First-principles data

When polydymite (trinickel tetrasulfide) is calculated with PBE0, the V/N is 15.9 Å^3/atom. As measured, it has a volume of 15.10 Å³/atom (diffraction). We ran DFT (PBEsol) on Si2C3 in R3m (at 2 GPa) and found that its V/N is 9.3 Å^3/atom. We ran r2SCAN meta-GGA on BaNi2P2 in I4/mmm and found that its V/N is 18.4 Å^3/atom. When Tl4LaF7 in C2/m is calculated with r2SCAN+rVV10, the V/N is 20.3 Å^3/atom.